First-principles data

HISS predicts that VW (Pm-3m) has a mean atomic volume of 14.2 Å^3/atom.

DFT-r2SCAN predicts that half-Heusler DyAuPb has a mean atomic volume of 26.6 Å^3/atom. As measured, it has a volume of 25.38 Å³/atom (diffraction).

DFT-HSE06 predicts that ordered Mo$_{1.5}$W$_{0.5}$N (Pmm2, no. 25) (-1% uniaxial strain parallel to [001]) has a mean atomic volume of 11.7 Å^3/atom.

DFT-r2SCAN predicts that Sc$_8$Ni$_2$Zn (C2/m, no. 12) has a mean atomic volume of 20.8 Å^3/atom.

r²SCAN+rVV10 predicts that BiAt (C2/m, no. 12) has a mean atomic volume of 42.2 Å^3/atom.

HSEsol gives Mg$_2$CdTe$_3$ (Cc, no. 9) a mean atomic volume of 33.4 Å^3/atom.

r²SCAN+U gives Sr3Fe2PdO9 (P-3m1) a mean atomic volume of 11.7 Å^3/atom.

MACE-MPA-0 (machine-learned potential) predicts that KMoBr$_6$ (R$\bar{3}$m, no. 166) (remark: doubtful: it relaxed to a cell whose proportions differ from the given one's by over 8%) has a mean atomic volume of 35.8 Å^3/atom.

r²SCAN+rVV10 predicts that TlGa4I5 (Immm) has a mean atomic volume of 35.9 Å^3/atom.

DFT-r2SCAN predicts that Sc$_2$B$_2$I (P6$_3$/mmc, no. 194) has a mean atomic volume of 15.4 Å^3/atom.

r²SCAN+rVV10 predicts that ordered K$_{1.5}$Na$_{0.5}$AgAs (Pm, no. 6) has a mean atomic volume of 27.5 Å^3/atom.

HISS gives Ca4MgTe2S3 (Imm2) a mean atomic volume of 25.8 Å^3/atom.

DFT-r2SCAN predicts that MnFePt$_2$Ni$_8$ (C2/m, no. 12) has a mean atomic volume of 11.8 Å^3/atom.

DFT-r2SCAN gives Pd3Ag3Au2 (Pmmm) a mean atomic volume of 16.4 Å^3/atom.

r²SCAN+rVV10 predicts that LaSbSe (P4/nmm, no. 129) has a mean atomic volume of 27.9 Å^3/atom.

DFT-PBEsol gives Sr$_5$N$_2$Se$_2$ (C2/m, no. 12) (P = 2 GPa) a mean atomic volume of 24.7 Å^3/atom.

DFT-HSE06 gives Mg$_2$OTe (Pmmn, no. 59) a mean atomic volume of 17.4 Å^3/atom.

r²SCAN+rVV10 predicts that LiPbCeSe$_3$ (P2$_1$/m, no. 11) has a mean atomic volume of 26.7 Å^3/atom.

r²SCAN+SOC gives Sc4Au3In (R-3m) (+2% biaxial strain in the (10-10) plane) a mean atomic volume of 20.4 Å^3/atom.

DFT-r2SCAN predicts that Mn5Ge3 (P63/mcm) has a mean atomic volume of 14.0 Å^3/atom.

r²SCAN+rVV10 predicts that C14H9N3O3 (P21) has a mean atomic volume of 9.8 Å^3/atom.

DFT-r2SCAN predicts that CuAu$_{14}$In (Amm2, no. 38) has a mean atomic volume of 17.4 Å^3/atom.

DFT-r2SCAN predicts that ThTe (thorium monotelluride) (Pm$\bar{3}$m, no. 221) has a mean atomic volume of 28.8 Å^3/atom. Measurements on ThTe (Pm-3m) find a volume of 28.02 Å³/atom (diffraction).

DFT-r2SCAN predicts that Hf$_3$Rh$_4$Zn (P4/mmm, no. 123) has a mean atomic volume of 16.3 Å^3/atom.